Calculated properties

Crystal & Space group & Case & Functional & Remark & Result & measured \\
\hline
Sr$_3$Ga$_2$As$_4$ & C2/c, #15 & - & r²SCAN+rVV10 & - & specific heat capacity at constant volume c$_V$ (T = 298 K) 0.307 J/g·K & - \\
Sc$_4$ON$_3$ & Cmmm, #65 & - & r2SCAN & - & modulus of rigidity 161 GPa; modulus of elasticity 383 GPa & - \\
AgMgTe2 & Amm2 & - & r²SCAN+rVV10 & - & plasma frequency ω$_p$ 3.49 eV; Fermi-surface rms average of v$_F$ 5.63 ×10⁵ m/s; ρλ 25.5 ×10⁻¹⁶ Ω m²; minimum plasma energy ħω_p 1.75 eV; maximum plasma frequency 4.41 eV; ρλ product along the best axis 17.9 ×10⁻¹⁶ Ω m² & - \\
stillwellite-type lead borophosphate & - & at 6 GPa & HSE06 & - & lattice parameter along the a axis 6.807 Å; lattice constant c 6.782 Å; crystallographic density D$_x$ 6.021 g cm⁻³; mean distance to the closest neighbouring atom 1.600 Å; minimum first-shell distance around O 1.431 Å; largest O–ligand distance in the first coordination shell 1.567 Å & PbBPO5 (P3121) at ambient pressure: a = 6.91, c = 6.871 Å (X-ray diffraction) \\
TaNb$_3$AsP$_3$ & Pmm2, #25 & - & HSE06 & - & formation energy per atom -1.1 eV atom⁻¹ & - \\
Sr$_3$B$_2$S$_6$ & C2/c, #15 & - & r2SCAN & - & calculated min. direct gap 2.70 eV & - \\
Al$_4$SiC$_4$ & P6$_3$mc, #186 & titanium-on-aluminum substitution (Ti$_{\mathrm{Al}}$), site 2b at 1/3 2/3 0.08, in the growth that favours it most & r²SCAN with HSE06 band edges & further charges may be stable & ΔE$_f$(q = +1) with the Fermi energy at the VBM 0.01 eV; ΔE$_f$(q = 0) with the Fermi energy at the VBM 1.93 eV & - \\
VTaP$_2$ & Pmc2$_1$, #26 & - & PBEsol & - & lowest q = 0 optical phonon frequency ν$_{opt}$ (minus sign if imaginary) 125.6 cm-1 & - \\